Simulation summary

Within r2SCAN meta-GGA, Cu4NiGa3Te8 in P-4 is found to have a net moment of 0.00 μB/atom.
Experiment gives PrVO4 (I41/amd) a band gap of 3.06 eV (optical absorption). Within HSE06 hybrid DFT, PrVO4 in I41/amd (remark: 4f levels left out) is found to have a computed band gap of 4.53 eV.